Calculated properties

Q: What does PBEsol+DMFT at 600 K give for Fe(OH)F in Pnma (double counting: following, kelvin: 600)?
A: The magnetic ions' share of the states at the poorer edge of the gap by DMFT, taken as 0 if there is no gap or a wide band sets it is 0.0 %.

Q: What does r2SCAN give for Tl4Al3Ge3O12I in P-43n?
A: The calculated band gap is 3.67 eV.

Task: estimate the r2SCAN result for Ge3IrLa in I4mm.
Answer: volume 20.0 Å³/atom

Q: What does r2SCAN give for a H interstitial defect in CaMg4Pr in P4/nmm (remark: 4f moments left out)?
A: The binding energy of one added H atom is 0.64 eV, the volume that one added H atom takes up is -4.9 Å³ and the change of the cell's net moment with one H atom added is 0.00 μB.

Q: What does perturbation theory (PBEsol) give for O2SSm2 in P-3m1 (temperature: 300, carriers: holes, doping: 19)?
A: The electronic permittivity, as AMSET was given it is 5.4.

Task: estimate the r2SCAN+rVV10 result for ZrGe2O6 in P-31m.
Answer: net moment 0.00 μB/atom

Task: estimate the r2SCAN result for AlC4MgSc2 in Immm.
Answer: density 3.43 g/cm³, cohesive energy 5.69 eV/atom and states at Fermi level 0.22 per eV per atom

As measured, Cl2Co (R-3m) has a cohesive energy of 3.42 eV per atom (heats of formation). As measured, Cl2Co (hexagonal, R-3m) has a density of 3.36 g/cm³ (298 K).
Task: estimate the r2SCAN+rVV10 result for Cl2Co in I-42d.
Answer: density 3.04 g/cm³ and cohesive energy 3.56 eV/atom

Task: estimate the r2SCANh result for Li2O2Zn in I-4.
Answer: energy of formation -1.83 eV/atom

Task: estimate the a learned potential, on a structure that the potential relaxed and DFT didn't result for Au3Li4NiO8 in C2/m.
Answer: volume by a learned potential, on a structure that it relaxed and DFT didn't 10.58 Å³ per atom, formation energy by a learned potential, on a structure that it relaxed and DFT didn't -1.026 eV per atom and energy above rivals by a learned potential, on a structure that it relaxed and DFT didn't 125 meV per atom

Q: What does PBE give for MnSiY in P4/nmm?
A: The largest atomic moment is 2.00 μB, the magnetisation is 0.40 T, the size of the spin polarisation at Fermi level is 52 % and the lead of parallel spins over the best other order is 2 meV per magnetic atom.

Task: estimate the at 0 K, r2SCAN result for CaH6RbRh in R3m.
Answer: largest clamped Pockels coefficient r 4.16 pm/V, clamped n³r in the best direction 25.0 pm/V and largest clamped n³r over the permittivity along the field 3.44 pm/V

Task: estimate the rev-vdW-DF2 result for GeHfSiTi in Pm.
Answer: density of states within about 0.4 eV of the Fermi level 0.361 states/eV per atom

When Cs2P3 (Fmmm) is measured, the highest zone-centre phonon is 507 cm⁻¹ (Raman and IR spectra).
Task: estimate the r2SCAN+rVV10 result for Cs2P3 in Fmmm (remark: without LO-TO splitting).
Answer: top optical phonon 524 cm-1

In experiments on Li3P (P63/mmc), the volume is 14.63 Å³/atom (167 K, diffraction).
Task: estimate the PBE+D3 result for Na3As-type Li3P.
Answer: volume 13.9 Å³/atom

Q: What does r2SCAN give for AsBHg6O7 in R3?
A: The volume is 17.8 Å³/atom.

As measured, Br (Cmce) has a volume of 32.99 Å³/atom (170 K, diffraction).
Q: What does r2SCAN+D3 give for Br in Cmcm?
A: The volume is 31.9 Å³/atom.

Experimentally, F3Tl (Pnma) has a density of 8.65 g/cm³ (298 K).
Q: What does r2SCAN+rVV10 give for F3Tl in Pnma?
A: The density is 8.89 g/cm³, the energy above competing phases is -236 meV/atom and the cohesive energy is 3.32 eV/atom.

Q: What does PBEsol+DMFT at 600 K with a fixed double counting, paramagnetic give for Mn4Co3Al in Im-3m (double counting: fixed, kelvin: 600)?
A: The paramagnet's gap by DMFT is 0.0 eV, the paramagnet's largest lasting local moment along one axis by DMFT is 3.1 μB and the largest instantaneous local moment along one axis by DMFT is 3.37 μB.

Task: estimate the r2SCAN result for FeRbS2 in C2.
Answer: net moment 0.00 μB/atom

Task: estimate the r2SCAN, for the best-conducting or the mean polarisation result for CaGe2Y2Zn4 in P-3m1.
Answer: energy of the lowest plasmon for the best-conducting or the mean polarisation 13.91 eV

Task: estimate the PBEsol result for Li2NaS6Y3 in C2/m (remark: doubtful).
Answer: mean electron mass 0.47 m_e

Task: estimate the r2SCAN result for AsBO3 in P2_1.
Answer: density 3.01 g/cm³, energy above competing phases 18 meV/atom and cohesive energy 5.40 eV/atom

Task: estimate the revPBE result for the (001) surface of PdAg2 in Immm (17.3 Å film).
Answer: work function 4.22 eV